Calculated properties

According to HSE06, SbTe₅ (space group No. 10) (+2% biaxial strain in the (001) plane) has an average volume per atom of 33 Å^3/atom. According to r2SCAN, Na₃K₂P₃O₁₀ (space group No. 15) has an average volume per atom of 14 Å^3/atom. In the lab, it shows a volume of 14.35 Å³/atom (296 K, diffraction). According to r2SCAN+D3(BJ), VF₃ (space group No. 12) has an average volume per atom of 13 Å^3/atom. Measurements on VF3 (R-3c) find a volume of 12.95 Å³/atom (diffraction). According to r2SCAN, Pt₂Ni₃Co (space group No. 12) has an average volume per atom of 13 Å^3/atom. At the r2SCAN+rVV10 level, Cs2NaEuCl6 (space group Fm-3m) shows an average volume per atom of 31 Å^3/atom. According to r2SCAN+U, Rh₇Cr₁₂AlO₄₈ (space group No. 146) has an average volume per atom of 14 Å^3/atom. At the EAM (force field) level, Mo₂W (space group No. 2) shows an average volume per atom of 16 Å^3/atom. At the r2SCAN level, Cu₂Pt₈Pd (space group No. 12) shows an average volume per atom of 15 Å^3/atom. According to SevenNet-l3i5 (machine-learned potential), Sr₃BaS₄ (space group No. 123) has an average volume per atom of 29 Å^3/atom. According to r2SCAN, SnSi7 (space group P-4m2) (+2.4% biaxial strain in the (001) plane) has an average volume per atom of 22 Å^3/atom. According to r2SCAN, Re₂Ca₂NaCsO₁₀ (space group No. 11) has an average volume per atom of 16 Å^3/atom. According to HSEsol, Ga₁₆PtSr₇Te₁₆Se₁₆ (space group No. 3) has an average volume per atom of 29 Å^3/atom. At the PBEsol level, Ca2AgAl7 (space group P-4m2) shows an average volume per atom of 20 Å^3/atom. At the HSE06 level, W₄TiHfN₂ (space group No. 99) (1 + 1 superlattice) shows an average volume per atom of 13 Å^3/atom. According to r2SCAN+U, FeMn₂CaSr₃O₁₀ (space group No. 107) has an average volume per atom of 12 Å^3/atom. According to r2SCAN, AlNbTi (space group No. 194) has an average volume per atom of 17 Å^3/atom. According to r2SCAN+rVV10, ZrSc₃O (space group No. 123) has an average volume per atom of 19 Å^3/atom. According to r2SCAN+rVV10, KF·4H₂O (space group No. 14) has an average volume per atom of 10 Å^3/atom. When KF·4H2O (P21/c) is measured, the volume is 10.71 Å³/atom (diffraction). According to vdW-DF3-opt2, HfMoSn2S8 (space group C2/m) has an average volume per atom of 23 Å^3/atom. According to r2SCAN+U, CuLiO₂ (space group No. 47) has an average volume per atom of 14 Å^3/atom. At the r2SCAN level, Cd₃NaFr₄F₁₂ (space group No. 229) shows an average volume per atom of 18 Å^3/atom. According to r2SCAN+U, PuNi₂O₆ (space group No. 58) has an average volume per atom of 11 Å^3/atom. At the r2SCAN level, AgLiGeF₆ (space group No. 163) shows an average volume per atom of 13 Å^3/atom. According to r2SCAN, IrNa₃O₄ (space group No. 65) has an average volume per atom of 12 Å^3/atom. At the HSE06 level, AlFe₂Zr₂ (space group No. 71) (+3% uniaxial strain along [100]) shows an average volume per atom of 16 Å^3/atom. At the SevenNet-0 (machine-learned potential) level, Cu₃Li (space group No. 221) shows an average volume per atom of 12 Å^3/atom. According to MACE-MPA-0 (machine-learned potential), Ag₂Te₂O₇ (space group No. 74) (-1.5% biaxial strain in the (001) plane) has an average volume per atom of 13 Å^3/atom. At the r2SCAN level, IrCuAgO₄ (space group No. 74) shows an average volume per atom of 12 Å^3/atom. According to GFN1-xTB (tight binding), MoWS₄ (space group No. 187) (+4.5% biaxial strain in the (0001) plane) (remark: doubtful: it relaxed to a cell whose proportions differ from the given one's by over 8%) has an average volume per atom of 19 Å^3/atom. According to vdW-DF-cx, delafossite CuScO₂ (space group No. 166) has an average volume per atom of 13 Å^3/atom. Experiment gives CuScO2 (R-3m) a volume of 12.75 Å³/atom (diffraction). According to r2SCAN, ZrSiC₂ (space group No. 156) (+0.75% biaxial strain in the (0001) plane) has an average volume per atom of 14 Å^3/atom. At the r2SCAN+rVV10 level, SnZnDy (space group No. 194) shows an average volume per atom of 23 Å^3/atom.